Calculated properties

We ran r2SCAN+U on Cu$_{3}$WO$_{6}$ (No. 205) and found that its volume is 11.8 Å³/atom. Experimentally, Cu3WO6 (Pa-3) has a volume of 11.75 Å³/atom (diffraction).